Calculated properties

* cubic Sb3Tb4 [#220]: PBEsol, quasi-harmonic to first order, at constant pressure, with the electrons' part, if any heat capacity at constant pressure at 300 K by PBEsol 178.5 J/(mol K)
* Mo2Zr Laves phase: GGA-PBEsol lowest optical phonon frequency at Γ (imaginary shown as negative) 170.4 cm-1, mean coefficient of linear thermal expansion at room temperature 5.025 ×10⁻⁶ K⁻¹, macroscopic Grüneisen parameter at room temperature 1.379, molar heat capacity at constant pressure and 300 K 71.88 J/(mol K), entropy S at T = 298.15 K 93.75 J/(mol K)
* AlGa3P4 [P-43m]: GGA-PBEsol mean coefficient of linear thermal expansion at room temperature 4.412 ×10⁻⁶ K⁻¹, macroscopic Grüneisen parameter at room temperature 0.640, molar heat capacity at constant pressure and 300 K 172.56 J/(mol K), entropy S at T = 298.15 K 200.08 J/(mol K)
* trigonal Cd2SSe [#156]: PET-OMAD-S (machine-learned potential) entropy S at T = 298.15 K 160.32 J/(mol K)
* cubic OZn [#216]: GGA-PBEsol mean coefficient of linear thermal expansion at room temperature 3.361 ×10⁻⁶ K⁻¹, macroscopic Grüneisen parameter at room temperature 0.521, molar heat capacity at constant pressure and 300 K 40.24 J/(mol K), entropy S at T = 298.15 K 45.24 J/(mol K); vs lab value: OZn (P63mc): Grüneisen parameter 0.81, standard entropy 43.1 J/(mol K) (298.15 K, integrated PPMS heat capacity measured from 2 to 300 K); OZn (hexagonal, P63mc): linear thermal expansion coefficient 4 10⁻⁶/K (single crystal, whisker); OZn (zincite, P63mc): heat capacity 40.25 J/(mol K) (298 K)
* orthorhombic CsHfO3Tl [#63]: PBEsol, quasi-harmonic to first order, at constant pressure heat capacity at constant pressure at 300 K by PBEsol 131.4 J/(mol K)
* Mo, pressure: 5 GPa: PET-OMAD-S (machine-learned potential) mean coefficient of linear thermal expansion at room temperature 5.137 ×10⁻⁶ K⁻¹, macroscopic Grüneisen parameter at room temperature 1.680, molar heat capacity at constant pressure and 300 K 23.32 J/(mol K), entropy S at T = 298.15 K 28.27 J/(mol K); vs lab value: Mo (Im-3m) at ambient pressure: heat capacity 24 J/(mol K), standard entropy 28.7 J/(mol K) (298.15 K, evaluated compilation); Mo (bcc, Im-3m) at ambient pressure: linear thermal expansion coefficient 4.8 10⁻⁶/K (273 to 373 K), Grüneisen parameter 1.63
* tetragonal B2GaRh5Zn2 [#127]: a learned potential, quasi-harmonic to first order, at constant pressure, on a structure that the potential relaxed and DFT didn't heat capacity at constant pressure at 300 K by a learned potential 225 J/(mol K)
* hexagonal Ni2Si [#189]: r²SCAN, harmonic ratio of the frequencies just above and just below the lowest phonon gap in r2SCAN (1 for a gapless spectrum) 1.06, zero-point vibrational energy (ZPVE) from the r2SCAN meta-GGA 45.1 meV per atom, vibrational contribution to the entropy at 298 K using the r²SCAN functional 75.0 J/(mol K)
* AsIn: GGA-PBEsol mean coefficient of linear thermal expansion at room temperature 5.011 ×10⁻⁶ K⁻¹, macroscopic Grüneisen parameter at room temperature 0.597, molar heat capacity at constant pressure and 300 K 47.70 J/(mol K), entropy S at T = 298.15 K 78.30 J/(mol K); vs lab value: linear thermal expansion coefficient 4.5 10⁻⁶/K (zincblende, 300 K), Grüneisen parameter 0.54 (298 K), heat capacity 47.8 J/(mol K) (300 K), standard entropy 75.7 J/(mol K) (single crystal, 298 K)
* tetragonal Ba4Bi2O [#107], element: Ba: PBEsol, harmonic, at constant volume PBEsol harmonic phonon heat capacity CV at 298 K 170.1 J/(mol K)
* trigonal ILaLi2Se2 [#164]: a learned potential, quasi-harmonic to first order, at constant pressure, on a structure that the potential relaxed and DFT didn't heat capacity at constant pressure at 300 K by a learned potential 151.8 J/(mol K)
* tetragonal F8ISc3 [#123]: r²SCAN, harmonic ratio of the frequencies just above and just below the lowest phonon gap in r2SCAN (1 for a gapless spectrum) 1, zero-point vibrational energy (ZPVE) from the r2SCAN meta-GGA 47.6 meV per atom, vibrational contribution to the entropy at 298 K using the r²SCAN functional 332 J/(mol K)
* B20 AlPd: GGA-PBEsol lowest optical phonon frequency at Γ (imaginary shown as negative) 131.1 cm-1, mean coefficient of linear thermal expansion at room temperature 10.48 ×10⁻⁶ K⁻¹, macroscopic Grüneisen parameter at room temperature 1.971, molar heat capacity at constant pressure and 300 K 46.60 J/(mol K), entropy S at T = 298.15 K 57.04 J/(mol K)
* InSb: GGA-PBEsol mean coefficient of linear thermal expansion at room temperature 5.177 ×10⁻⁶ K⁻¹, macroscopic Grüneisen parameter at room temperature 0.575, molar heat capacity at constant pressure and 300 K 48.50 J/(mol K), entropy S at T = 298.15 K 88.78 J/(mol K); vs lab value: linear thermal expansion coefficient 5.37 10⁻⁶/K (295 K), Grüneisen parameter 0.5 (298 K), heat capacity 49.5 J/(mol K) (298.15 K), standard entropy 86.2 J/(mol K) (zincblende, 298 K)
* Al, pressure: 12 GPa: GGA-PBEsol mean coefficient of linear thermal expansion at room temperature 10.89 ×10⁻⁶ K⁻¹, macroscopic Grüneisen parameter at room temperature 1.727, molar heat capacity at constant pressure and 300 K 22.29 J/(mol K), entropy S at T = 298.15 K 22.01 J/(mol K); vs lab value: Al (Fm-3m) at ambient pressure: heat capacity 24.35 J/(mol K) (298.15 K); Al (fcc, Fm-3m) at ambient pressure: linear thermal expansion coefficient 23 10⁻⁶/K (298 K), Grüneisen parameter 2.22 (from thermal expansion, bulk modulus and heat capacity), standard entropy 28.3 J/(mol K) (298 K)
* CuAu-ordered InGaP2 [P-4m2]: GGA-PBEsol mean coefficient of linear thermal expansion at room temperature 4.867 ×10⁻⁶ K⁻¹, macroscopic Grüneisen parameter at room temperature 0.666, molar heat capacity at constant pressure and 300 K 89.32 J/(mol K), entropy S at T = 298.15 K 117.56 J/(mol K)
* tetragonal N2TiZr [#123]: PET-OMAD-S (machine-learned potential) mean coefficient of linear thermal expansion at room temperature 8.167 ×10⁻⁶ K⁻¹, macroscopic Grüneisen parameter at room temperature 2.099, molar heat capacity at constant pressure and 300 K 78.00 J/(mol K), entropy S at T = 298.15 K 71.28 J/(mol K)
* tetragonal AlGaP2 [#115]: GGA-PBEsol lowest optical phonon frequency at Γ (imaginary shown as negative) 116.9 cm-1, mean coefficient of linear thermal expansion at room temperature 3.777 ×10⁻⁶ K⁻¹, macroscopic Grüneisen parameter at room temperature 0.559, molar heat capacity at constant pressure and 300 K 85.08 J/(mol K), entropy S at T = 298.15 K 95.48 J/(mol K)
* MgCNi3 [Pm-3m]: PET-OMAD-S (machine-learned potential) lowest optical phonon frequency at Γ (imaginary shown as negative) 157.2 cm-1, mean coefficient of linear thermal expansion at room temperature 10.28 ×10⁻⁶ K⁻¹, macroscopic Grüneisen parameter at room temperature 1.764, molar heat capacity at constant pressure and 300 K 105.50 J/(mol K), entropy S at T = 298.15 K 125.40 J/(mol K)
* orthorhombic CsTe3YZn [#63], element: Cs: PBEsol, harmonic PBEsol first phonon gap edge ratio (upper/lower, 1 if gapless) 1, PBEsol zero-point energy 18.2 meV per atom, PBEsol vibrational entropy S_vib at 298 K 285.6 J/(mol K), phonon band centre of the Cs sublattice (DFT-PBEsol) 50 cm-1, mean force constant of Cs (PBEsol) 21 N/m, PBEsol rms displacement of Cs along one axis at 0 K 0.0533 Å
* Rb2K2MgP2 [R-3m], element: K: r²SCAN+rVV10, harmonic, at constant volume constant-volume heat capacity at 298 K (r2SCAN, harmonic approximation) 166.6 J/(mol K)
* cubic Na2O [#225]: GGA-PBEsol lowest optical phonon frequency at Γ (imaginary shown as negative) 238.4 cm-1, mean coefficient of linear thermal expansion at room temperature 26.95 ×10⁻⁶ K⁻¹, macroscopic Grüneisen parameter at room temperature 1.505, molar heat capacity at constant pressure and 300 K 69.27 J/(mol K), entropy S at T = 298.15 K 75.24 J/(mol K); vs lab value: heat capacity 69.12 J/(mol K) (298 K), standard entropy 75.1 J/(mol K) (298 K)
* tetragonal BeSb4Sn2Zn [#82]: PBEsol, harmonic lowest phonon gap edge ratio ω_top/ω_bottom in PBEsol (1 for a gapless spectrum) 1.06, PBEsol zero-point energy 30.1 meV per atom, PBEsol vibrational entropy S_vib at 298 K 308.0 J/(mol K), PBEsol harmonic phonon heat capacity CV at 298 K 185.6 J/(mol K)